First-principles data

CuAuSr$_2$ (space group R3m, no. 160)
functional: DFT-r2SCAN
volume: 33.5 Å3/atom

Sr$_4$AsNTe (space group Cmcm, no. 63)
functional: r²SCAN+rVV10
volume: 29.4 Å3/atom

θ-AlF$_3$
functional: DFT-r2SCAN
volume: 11.7 Å3/atom
lab value: volume 11.63 Å³/atom (diffraction)

WSi (space group P213)
functional: DFT-r2SCAN
volume: 14.4 Å3/atom